Task: estimate the r2SCAN result for NiPdLa2Sb2 in P-6m2.
Answer: volume per atom 24.8 Å^3/atom

Q: What does HSE06 give for a (101) slab of Zr3SiO8 in I-42m (outermost layer O, subsurface Zr and O, from the bulk band edges)?
A: The CBM depth below vacuum is 1.52 eV.

Q: What does PET-OMat-S+D3(BJ) (machine-learned potential) give for C9H5F3MoO3 in P1 (at 4 GPa)?
A: The volume per atom is 10.1 Å^3/atom.
As measured, C9H5F3MoO3 (P1) at ambient pressure has a volume of 12.06 Å³/atom (123 K, diffraction).

Q: What does DD-RSH-CAM give for As vacancy in Sr3As4 in Fdd2 (site 16b at 0.09 0.33 0.48) (remark: further charges may be stable)?
A: The (+/0) CTL above the VBM is 1.17 eV and the (+/0) CTL below the CBM is 0.03 eV.

Q: What does r2SCAN give for V2Cr3CsSe8 in C2/m?
A: The hole mass 3° off [10−1] is 0.49 m0, the hole eff. mass (b direction) is 1.2 m0 and the hole effective mass at 25° from the normal to the ab plane is 5.5 m0.

Task: estimate the r2SCAN result for Ti5B2Bi in I4/mcm.
Answer: electronic density of states at the Fermi level N(EF) 0.89 per eV per atom

Q: What does r2SCAN+rVV10 give for amorphous Ge11Si5Te68Se16 (remark: a learned potential made the glass; this method failed its lab check; its conductivities tend to be low)?
A: The Allen-Feldman thermal conductivity at 100 K is 0.116 W/mK, the Allen-Feldman thermal conductivity at 150 K is 0.120 W/mK, the Allen-Feldman thermal conductivity at 200 K is 0.121 W/mK, the Allen-Feldman thermal conductivity at 250 K is 0.122 W/mK, the Allen-Feldman thermal conductivity at 400 K is 0.123 W/mK and the Allen-Feldman thermal conductivity at 500 K is 0.123 W/mK.

Task: estimate the r2SCAN result for PaBi2K3O9 in P-3m1.
Answer: average Bader volume of K 17.7 Å^3, average Bader volume of Bi 12.4 Å^3, average Bader volume of Pa 15.2 Å^3 and average Bader volume of O 14.9 Å^3